We ran DFT (r2SCAN) on Y2CH2 in P-3m1, no. 164 and found that its atomic volume is 14.0 Å^3/atom. When it is measured, the volume is 13.88 Å³/atom (diffraction). When Cs2PdH6 in Fm-3m, no. 225 is calculated with DFT (LDA), the atomic volume is 18.2 Å^3/atom. When Ni5Be4Si4 in P-43m, no. 215 is calculated with DFT (r2SCAN), the atomic volume is 11.2 Å^3/atom. We ran DFT (r2SCAN) on LaMg2Al in F-43m and found that its atomic volume is 24.3 Å^3/atom. We ran DFT (r2SCAN) on α-Rh2As and found that its atomic volume is 15.4 Å^3/atom. When sodium hexachlorozirconate in P4_2/mnm, no. 136 is calculated with r2SCAN+rVV10, the atomic volume is 26.0 Å^3/atom. We ran DFT (r2SCAN) on Sc2MgIn2 in P4/mbm, no. 127 and found that its atomic volume is 23.5 Å^3/atom. When Ag2ZnI4 in Pmn21 is calculated with r2SCAN+rVV10, the atomic volume is 34.8 Å^3/atom. When MgIn2SnAs4 in I-42m, no. 121 (at 1 GPa) is calculated with MACE-MPA-0+D3(BJ) (machine-learned potential), the atomic volume is 27.6 Å^3/atom. When CaZnTa2N2O4 in I-42m, no. 121 is calculated with MACE-MPA-0+D3(BJ) (machine-learned potential), the atomic volume is 11.9 Å^3/atom. When Mo3SeCl7 in P3m1, no. 156 is calculated with r2SCAN+U+rVV10, the atomic volume is 24.6 Å^3/atom. We ran r2SCAN+SOC on V6CN5 in Amm2, no. 38 and found that its atomic volume is 9.3 Å^3/atom. We ran DFT (r2SCAN) on Y2MgIrO6 in R3, no. 146 and found that its atomic volume is 11.9 Å^3/atom. We ran HSE06+D3(BJ) on SnPtS3Se in Cm (+3% uniaxial strain along [001]) and found that its atomic volume is 20.9 Å^3/atom. We ran DFT (r2SCAN) on EuMgRuH6 in F-43m, no. 216 and found that its atomic volume is 9.8 Å^3/atom. When Zr3IrGa5 in P-62m, no. 189 is calculated with DFT (r2SCAN), the atomic volume is 17.3 Å^3/atom.